Q: What does LDA give for FeCo5Zn2 (I4/mmm)?
A: The mean density of states in a window of roughly ±0.2 eV centred on EF is 0.821 states/eV per atom, the spin polarisation of the electronic states near the Fermi level is -49.23 % and the highest spin moment of any atom is 2.467 μB.

Task: estimate the r2SCAN result for VRh (I41/amd).
Answer: ΔHf -0.34 eV per atom

Q: What does r2SCAN give for the (100) surface of Ir8Co (I4/mmm) (4.0 Å film)?
A: The mean density of states in a window of roughly ±0.2 eV centred on EF is 0.871 states/eV per atom, the spin polarisation of the electronic states near the Fermi level is 0.61 % and the highest spin moment of any atom is 2.098 μB.

Q: What does r2SCAN give for Y2MoC2 (P42/mnm)?
A: The nearest-neighbour bond length d(Mo–C) is 2.09 Å and the nearest-neighbour bond length d(Y–C) is 2.43 Å.

Task: estimate the PBEsol result for MgAu5Al (P4/mmm).
Answer: electron-phonon resistivity at 300 K 8.1 μΩ cm

Q: What does r2SCAN give for Ca2RhNbO6 (P21/c)?
A: The Ca RMS displacement per axis at 298 K is 0.082 Å, the Rh RMS displacement per axis at 298 K is 0.049 Å, the Nb RMS displacement per axis at 298 K is 0.055 Å and the O RMS displacement per axis at 298 K is 0.078 Å.

Q: What does mBEEF give for ZnCuAl4O8 (F-43m) (at 8 GPa)?
A: The mean density of states in a window of roughly ±0.4 eV centred on EF is 0.221 states/eV per atom, the spin polarisation of the electronic states near the Fermi level is -97.65 % and the highest spin moment of any atom is 0.656 μB.

Q: What does r²SCAN+DMFT at 600 K with a fixed double counting, paramagnetic give for NaCr2S4 (P2/m) (double counting: fixed, bands: r2scan, kelvin: 600)?
A: The calculated paramagnetic-phase band gap from dynamical mean-field theory is 0.0 eV, the maximum persistent local moment μ_loc (one Cartesian component, paramagnetic DMFT) is 2.81 μB and the largest single-axis instantaneous local moment from dynamical mean-field theory is 3.10 μB.

Task: estimate the r2SCAN result for La5RhGa2 (Pbam).
Answer: volume-specific absorption cross-section σ_abs/V of a small sphere in H₂O (400–700 nm) 19 μm²/μm³ and volume-specific absorption cross-section σ_abs/V of a small sphere in H₂O (700–1350 nm) 5.3 μm²/μm³

Q: What does r2SCAN give for FeCo6Ni (Amm2)?
A: The Vzz at the Fe nucleus is 0.59 ×10²¹ V/m², the EFG asymmetry parameter η at the Fe site is 0.96, the Vzz at the Ni nucleus is 1.02 ×10²¹ V/m², the EFG asymmetry parameter η at the Ni site is 0.44, the magnitude of the Ni quadrupole coupling constant is 4.00 MHz and the highest zero-field quadrupole resonance frequency of the Ni nuclei is 2.06 MHz.

Task: estimate the r²SCAN+U and HSE06 result for NiIn2GeO6 (R3).
Answer: largest longitudinal piezoelectric stress constant 1.76 C m⁻², piezoelectric coefficient d33 maximized over crystal orientation 8.1 pC/N, largest shear piezoelectric strain coefficient 6.8 pC/N, magnitude of dh 6.9 pC/N, longitudinal piezoelectric g constant maximised over direction 57.7 mV m/N and max. thickness-mode k² 9.5 %

Task: estimate the r2SCAN result for wurtzite-derived Mg2PN3.
Answer: ΔHf -1.12 eV per atom

Task: estimate the r2SCAN result for CuAuO2 (P63/mmc).
Answer: ωp 3.47 eV, √⟨v_F²⟩ 4.24 ×10⁵ m/s, ρ·λ 19.7 ×10⁻¹⁶ Ω m², smallest intraband plasma frequency 2.90 eV, largest principal value of ωp 3.73 eV and best-axis ρλ 18.4 ×10⁻¹⁶ Ω m²

Task: estimate the r2SCAN result for EuPd2P2 (I4/mmm).
Answer: Bader partial charge averaged over Eu sites 1.42 e, Bader partial charge averaged over Pd sites -0.23 e and Bader partial charge averaged over P sites -0.48 e

Q: What does r²SCAN+SOC give for hole carriers in Ca4SbAsO (I4mm)?
A: The S at carrier concentration 1e+18 cm⁻³ and T = 900 K is 616 uV/K, the S at carrier concentration 1e+19 cm⁻³ and T = 900 K is 419 uV/K, the S at carrier concentration 1e+20 cm⁻³ and T = 900 K is 236 uV/K and the S at carrier concentration 1e+21 cm⁻³ and T = 900 K is 98 uV/K.

Q: What does r²SCAN+SOC give for Ba2Mn2Bi2O (P63/mmc)?
A: The magnetic anisotropy constant K is 0.75 MJ/m³ and the anisotropy energy E_ani is 0.46 meV per magnetic atom.

Task: estimate the r2SCAN result for Ba2AgAl3 (Cm).
Answer: ωp 3.06 eV, √⟨v_F²⟩ 4.20 ×10⁵ m/s, ρ·λ 25.0 ×10⁻¹⁶ Ω m², smallest intraband plasma frequency 1.85 eV, largest principal value of ωp 3.67 eV and best-axis ρλ 17.1 ×10⁻¹⁶ Ω m²

Q: What does r²SCAN+U give for SrCoO3 (P63/mmc)?
A: The atomic volume is 11.9 Å3/atom.
When SrCoO3 (Pm-3m) is measured, the volume is 11.23 Å³/atom (diffraction).

Q: What does r²SCAN+rVV10 with HSE06 band edges give for iron substituting for tin in chalcopyrite MgSnSb2?
A: The unpaired electron count at charge 0 is 4, the unpaired electron count at charge -1 is 5 and the unpaired electron count at charge -2 is 4.

Task: estimate the DD-r²SCANH with spin-orbit coupling result for CuAlS2 (Pmc21).
Answer: calculated band gap 3.35 eV
In the lab, CuAlS2 (I-42d) shows a band gap of 3.49 eV (300 K, optical).

Task: estimate the HSE06 result for chlorine substituting for fluorine in α-PbO2-type MgF2.
Answer: trap level Et − Ev (+/2+) 0.80 eV, trap depth Ec − Et (+/2+) 8.87 eV, trap level Et − Ev (0/+) 1.93 eV and trap depth Ec − Et (0/+) 7.73 eV

Task: estimate the r2SCAN result for NaHg2AcF8 (P2/m).
Answer: valence-band separation Ev1 − Ev2 0.03 eV

Task: estimate the r²SCAN+rVV10 result for Ca2YHfBi4 (P2/m).
Answer: 4d-projected electron count per Y site in the occupied bands 2.0, 5d-projected electron count per Hf site in the occupied bands 2.7, 6s-projected electron count per Bi site in the occupied bands 1.7, occupied Bi 6s band centre relative to EF -10.35 eV, 6p-projected electron count per Bi site in the occupied bands 4.1 and occupied Bi 6p band centre relative to EF -1.76 eV

Q: What does r²SCAN+rVV10 shifted to the HSE06 gap give for RbTlAgCl3 (P21/m)?
A: The refractive index at 589 nm in a direction 17° from the a axis is 1.87, the nb(589 nm) is 1.88 and the refractive index (589 nm, 15° from c) is 1.90.

Task: estimate the r2SCAN result for In3MoO6 (Ia-3).
Answer: highest magnetic moment on any atom 1.71 μB, saturation magnetization 0.00 T and energy by which FM order is favored over the best competing order -23 meV per magnetic atom

Q: What does r2SCAN give for Pd9GaSb2 (P4/mmm)?
A: The ΔHf is -0.42 eV per atom.

Q: What does r2SCAN give for Sc4GePSe2 (P2/m)?
A: The elastic constant C46 is 15.2 GPa.

Q: What does r2SCAN give for Ru2TiGa (P4/mmm)?
A: The 4d-projected electron count per Ru site in the occupied bands is 7.4, the occupied Ru 4d band centre relative to EF is -2.30 eV, the 3d-projected electron count per Ti site in the occupied bands is 2.7, the occupied Ti 3d band centre relative to EF is -2.46 eV, the 4s-projected electron count per Ga site in the occupied bands is 1.0 and the occupied Ga 4s band centre relative to EF is -7.42 eV.

Task: estimate the r²SCAN with HSE06 band edges result for nitrogen substituting for oxygen in GeNb2O6 (Cc) (site 4a at 0.06 0.08 0.29).
Answer: trap level Et − Ev (−/0) 0.93 eV and trap depth Ec − Et (−/0) 1.76 eV

Task: estimate the r²SCAN+rVV10 result for CuZn(110) on ZrO2(001) (baddeleyite structure) (remark: this method failed a lab check: a work of adhesion's change between two substrates).
Answer: reversible work per unit area to separate the interface into two free surfaces 0.89 J/m², work of adhesion (capped at twice the metal surface energy) 0.89 J/m² and Young's contact angle 117 degrees

Q: What does r2SCAN give for Mo3Cr5 (P4/mmm)?
A: The min. optical phonon freq. at Γ (imag. as negative) is 86.14 cm⁻¹.

Task: estimate the r2SCAN result for La2CoGe2 (C2/m).
Answer: nearest-neighbour bond length d(Co–Ge) 2.43 Å and nearest-neighbour bond length d(La–Co) 2.99 Å